{"formula": "MgNi3B", "sg": "Pm-3m", "xc": "r²SCAN", "volume per atom [Å³/atom]": 11.2}
{"formula": "magnesium boronitride", "sg": "P4/mmm, No. 123", "case": "under 16 GPa", "experiment": "Mg3BN3 (P63/mmc) at ambient pressure: volume 12.46 Å³/atom (diffraction)", "xc": "r2SCANh", "volume per atom [Å³/atom]": 9.5}